tetragonal CaIrSi3 in I4mm by PET-OMAD-S (machine-learned potential) => Voigt–Reuss–Hill shear modulus 35.86 GPa, E_Hill 96.93 GPa, C11 128.1 GPa, C12 89.93 GPa, C13 92.82 GPa, C33 190.8 GPa
orthorhombic K2PdSb2 in Cmcm by r2SCAN+rVV10 => lowest zone-centre optical mode frequency 33 cm-1, maximum zone-center phonon frequency with LO-TO splitting 233 cm-1
tetragonal Ta2Sb in P4/nmm by DFT-r2SCAN => ρ 12.41 g cm⁻³, formation energy with respect to competing phases 63 meV atom⁻¹, E_coh per atom 6.27 eV per atom, D(EF) 0.37 per eV per atom
antifluorite Na2Se, +2% (001) biaxial strain by PBE+D3(BJ) => E(ε) − E(0) 3.310 meV atom⁻¹, average of the two in-plane principal stresses (tension taken as positive) 1.014 GPa
HfTiCoH4 in R3m by r2SCANh => computed minimum direct band gap 1.01 eV, ρ 7.47 g cm⁻³
A15 Nb3In by MS2 => computed band-gap energy 0.0 eV; vs experiment: band gap 0 eV (a metal, no gap)
tetragonal Rb2HgSiTe4 in I-42m by DFT-HSE06 => computed band-gap energy 1.7 eV
hexagonal BP in P63/mmc by WC => density of states within about 0.2 eV of the Fermi energy 0.269 states/eV per atom, mean Fermi speed 10.49 10⁵ m/s
cubic LiTl2CoCl6 in Fm-3m by r2SCAN+rVV10 => formation energy from the elements -1.3 eV per atom
hexagonal Bi4Si9O24 in P-6 by DFT-r2SCAN => high-frequency dielectric constant 3.08, lowest zone-centre optical mode frequency 47 cm-1, maximum zone-center phonon frequency with LO-TO splitting 1178 cm-1
trigonal Mg2PbP2 in P-3m1 by r2SCAN+rVV10 => ρ 4.69 g cm⁻³, formation energy with respect to competing phases 41 meV atom⁻¹, E_coh per atom 3.29 eV per atom
rhombohedral CaCAs2 in R-3m by DFT-PBEsol (remark: doubtful) => total (electronic + ionic) dielectric constant 22